r2SCAN+rVV10 run on Bi2Te3 (Immm) finished: shear modulus = 18 GPa, Young's modulus = 46 GPa; vs experiment: Bi2Te3 (R-3m): shear modulus 18 GPa (polycrystal, 300 K, resonant ultrasound), Young's modulus 32 GPa